Computed values

With r2SCAN+rVV10, we obtain for C8H14K2O12 in P21/c an electron occupation of the 3p subshell per potassium atom of 6.0, a K 3p-band center vs. VBM (occupied states) of -10.58 eV, an electron occupation of the 1s subshell per hydrogen atom of 0.5, a H 1s-band center vs. VBM (occupied states) of -5.79 eV, an electron occupation of the 2p subshell per carbon atom of 2.3 and a C 2p-band center vs. VBM (occupied states) of -4.72 eV.

With r²SCAN, we obtain for monoclinic NbBiSr2O6 in C2/m a calculated VBM–CBM gap of 2.23 eV.

Calculations on amorphous 57SnO2–26.6In2O3–16.5ZnO (mol%) with r2SCAN+rVV10 (remark: a learned potential made the glass; this method failed its lab check; its conductivities tend to be low) yield a thermal conductivity (Allen-Feldman, 300 K) of 0.825 W/(m·K) and a coefficient of thermal diffusivity at 300 K of 0.327 mm²/s.

Calculations on monoclinic Al14Ca13(10-1) in C2/m with r²SCAN yield a specific surface energy of 0.75 J/m^2.

Calculations on monoclinic AgSiTe2 in Pc with r2SCAN+rVV10 yield a crystallographic density D_x of 5.53 g/cm3, an energy above the lowest-energy combination of other phases of 9 meV atom⁻¹ and a crystal binding energy relative to isolated atoms of 3.33 eV atom⁻¹.

With r²SCAN, we obtain for orthorhombic ZnAg3Ca4 in Pmm2 an elastic constant C44 of 21.7 GPa, an elastic constant C55 of 17.1 GPa and an elastic constant C66 of 25.4 GPa.

Calculations on tetragonal TaCu2LiTe4 in P-42m with HSE yield a calculated direct gap E_g^dir of 2.12 eV, a calculated band-gap energy (incl. SOC) of 1.73 eV, a crystallographic density D_x of 5.72 g/cm3 and an energy above the lowest-energy combination of other phases of 18 meV atom⁻¹.

Calculations on LaY2Al in Amm2 with r²SCAN yield a Fermi-level DOS projected onto La 5d orbitals (per eV per La atom) of 1.10, a Fermi-level DOS projected onto La 4f orbitals (per eV per La atom) of 0.14, a Fermi-level DOS projected onto Y 4d orbitals (per eV per Y atom) of 1.15 and a Fermi-level DOS projected onto Al 3p orbitals (per eV per Al atom) of 0.28.

With r²SCAN, we obtain for a dilute Au solute in HfMn6Sn6 in P6/mmm (remark: it replaces Sn) a solution energy E_sol at solute saturation of 0.82 eV and a volume change ΔV of 0.9 Å³ per solute atom.

With r²SCAN, we obtain for RhPt6Cu5 in Immm a shortest Pt–Cu distance of 2.64 Å and a shortest Rh–Pt distance of 2.69 Å.

With r2SCAN+rVV10 shifted to the HSE06 gap, we obtain for triclinic C17H14CuN5S in P-1 a real part of the refractive index at 589 nm with the electric field 31° off the a axis of 1.78, a n (λ = 589 nm, E at 23° to c) of 1.90 and a real part of the refractive index at 589 nm with the electric field 57° off the b axis of 1.99.

Calculations on orthorhombic In4Au2Ca in Cmmm with r²SCAN yield a volume per atom of 24.2 Å³ per atom.

Calculations on Pnma Ca2Ge(001) on R-3m Ba2PCl(01-12), fit 2 with r2SCAN+rVV10 yield an interfacial work of separation of 1.09 J/m^2, a shortest interfacial contact distance of 2.97 Å and a dipole-induced potential shift at the interface of 2.61 eV.

Calculations on CrSBr in C2/m with r²SCAN (remark: doubtful: it includes the strain energy of another functional's geometry) yield a heat of formation of -1.10 eV atom⁻¹.

Calculations on monoclinic Zn3CdMg2Sr3Sb6 in Cm with Meep, on r2SCAN with the gap of HSE06 yield a wire-grid polarizer extinction ratio at 365 nm of 64.8 dB and a WGP transmittance at 365 nm of 58 %.

With r²SCAN, we obtain for rhombohedral Ti3ON in R3c a D(E_F) of 0.58 per eV per atom.

Calculations on cubic CrKCs2Br6 in Fm-3m with r2SCAN+U+rVV10 yield a maximum local spin magnetic moment μ_spin within a sphere of 2.89 Bohr magnetons.

With r2SCAN+rVV10, we obtain for cubic Rh3Nb in Pm-3m a polycrystalline shear modulus G of 164 GPa, a Young's modulus of a randomly oriented polycrystal of 413 GPa, an isotropic Poisson's ratio of 0.257, a second-order elastic constant C11 of 445 GPa, a second-order elastic constant C12 of 202 GPa and a second-order elastic constant C13 of 202 GPa.

Calculations on rhombohedral GaCuMgBa in R3m with r²SCAN yield a magnetic moment of 0.04 Bohr magnetons per atom.

Calculations on In7SnO12 in Pa-3 with r²SCAN yield a shear modulus of 61 GPa and an E-modulus of 163 GPa.

Calculations on a-Ge39Te61 with r2SCAN+rVV10 (remark: a learned potential made the glass; this method failed its lab check; its conductivities tend to be low) yield a thermal conductivity (Allen-Feldman, 300 K) of 0.155 W/(m·K) and a coefficient of thermal diffusivity at 300 K of 0.123 mm²/s.

With r2SCAN+rVV10, we obtain for triclinic C26H18Cl6FeN10S2 in P-1 an electron occupation of the 3d subshell per iron atom of 6.5, a Fe 3d-band center vs. VBM (occupied states) of -1.10 eV, an electron occupation of the 2p subshell per carbon atom of 2.5, a C 2p-band center vs. VBM (occupied states) of -6.16 eV, an electron occupation of the 2p subshell per nitrogen atom of 3.1 and a N 2p-band center vs. VBM (occupied states) of -5.79 eV.

In experiments on RuSb2 (Pnnm), the formation enthalpy is -50.39 kJ/mol (powder, high-temperature direct synthesis calorimetry). With HSEsol, we obtain for marcasite-type ruthenium diantimonide a heat of formation of -0.45 eV atom⁻¹.

Calculations on cubic Ti3MnSr4O12 in Im-3m with r2SCAN+U yield a volume per atom of 11.7 Å³ per atom.

Calculations on tetragonal AlCd2AgO4 in I-42m with r²SCAN yield an in-plane electron effective mass m*_ab of 0.25 m0 and a conduction-band effective mass along c of 0.23 m0.

Calculations on a cubic LaP(100)/monoclinic Ga2O3(100) stack with r2SCAN+rVV10 yield an interfacial work of separation of 0.579 J/m^2, a shortest interfacial contact distance of 2.83 Å and a dipole-induced potential shift at the interface of -0.237 eV.

Calculations on rhombohedral YCaTeSe in R3m with HSE yield a calculated VBM–CBM gap of 0.00 eV.

With MACE-MPA-0 (machine-learned potential), we obtain for tetragonal AuRhTa in I4mm (remark: without LO-TO splitting) a maximum zone-center phonon frequency (no LO-TO splitting) of 183 cm^-1.

Calculations on triclinic Pb6B10O21 in P-1 with HSE yield a calculated VBM–CBM gap of 4.36 eV.

Calculations on triclinic K2ZnSbS4H in P-1 with HSE yield a calculated direct gap E_g^dir of 3.79 eV, a calculated band-gap energy (incl. SOC) of 3.66 eV and a calculated direct gap E_g,dir with spin-orbit coupling included of 3.76 eV.

With r2SCAN with HSE06 band edges, we obtain for Li on Zn's site in Mg2HgZnS4 in I-42m a transition level (+/-) above E_v of 0.76 eV and a transition level (+/-) below E_c of 2.03 eV.

With r²SCAN, we obtain for tetragonal Au5Zr4Mg in P4/mmm a magnetic moment of 0.00 Bohr magnetons per atom.